According to EAM (force field), 4H-Ag in P63/mmc (started as P63/mmc) has a volume per atom of 17.1 Å^3/atom. Measurements on it find a volume of 18.04 Å³/atom (diffraction). According to r2SCAN, SrAu2O2 in I41/amd has a volume per atom of 17.5 Å^3/atom. At the PBEsol level, cuprite Cu2O ((001) plane strained biaxially by +0.5%) shows a volume per atom of 12.6 Å^3/atom. In experiments on unstrained Cu2O (Pn-3m), the volume is 12.96 Å³/atom (diffraction). At the r2SCAN level, KLiZn2As2 in P-3m1 shows a volume per atom of 21.0 Å^3/atom.